Simulation summary

Compound & Space group & System & Theory & Remark & Result & experiment \\
\hline
Cr1 N3 Zn2 & Cmc2_1 & - & r2SCAN & - & density of electronic states at εF 0.16 per eV per atom & - \\
HfTiN2 & R-3m & - & r2SCAN & - & enthalpy of formation -1.9 eV atom⁻¹ & - \\
Al1 Mn1 Mo1 W1 & F-43m & - & PBEsol & - & softest optical mode frequency at q = 0 (negative if unstable) 169.7 cm⁻¹ & - \\
Ba5 Cl1 O15 Re3 & P6_3cm & - & r2SCAN & - & calculated lowest direct bandgap including spin-orbit interaction 3.04 eV & - \\
Sb3 Te2 & R-3m & - & vdW-DF-C09 & - & density of states N(E) averaged over approximately EF ± 0.2 eV 0.543 states/eV per atom & - \\
B2 Ba1 O5 Sr1 & P2_1/c & - & HSE06 & - & calculated bandgap energy 6.0 eV & - \\
Co1 Fe2 Si1 & F-43m & on the lattice of Fe2CoGe & HSE06 & - & calculated bandgap energy 0.0 eV & - \\
cubic perovskite CaNbO3 & Pm-3m & - & HSE06 & without LO-TO splitting & top zone-centre optical mode 659 cm⁻¹ & - \\
non-crystalline Si0.88Zr0.12O0.32N1.12 & - & - & r2SCAN+rVV10 & a learned potential made the glass; this method failed its lab check; its conductivities tend to be low & harmonic (Allen-Feldman) thermal conductivity at 600 K 1.48 W/(m K) & - \\
Cs2CePm2Se6 & C2/m & - & r2SCAN+rVV10 & 4f levels left out & convex hull distance ΔE_hull 29 meV per atom; density 4.90 g/cm^3 & - \\
Cd2 S1 Te1 & Pmn2_1 & at 2 GPa & SCAN+rVV10 & - & calculated direct gap Eg,dir 0.750 eV & - \\
monocalcium aluminate & P2_1/c & - & r2SCAN+U ΔSCF, scaled to measurement & - & estimated energy of the first Ce³⁺ 4f–5d absorption band 3.62 eV & - \\
Br6 In1 Pb1 Y1 & P-31c & - & r2SCAN+rVV10 & - & average Bader volume of Pb 25.4 Å³; average Bader volume of Y 14.8 Å³; average Bader volume of In 31.7 Å³; average Bader volume of Br 41.6 Å³ & - \\
Ho3 S2 & R-3m & - & r2SCAN & - & mean atomic volume 23 Å³/atom & - \\
AgCuCdSiSe4 & I-4 & (103) surface, ending in Se over Si, from the bulk band edges & r2SCAN & - & surface ionisation energy 5.3 eV & - \\
Ag2Cr2O7 & C2/m & - & PBEsol & - & mean atomic volume 14 Å³/atom & Ag2Cr2O7 (P-1): volume 13.74 Å³/atom (diffraction) \\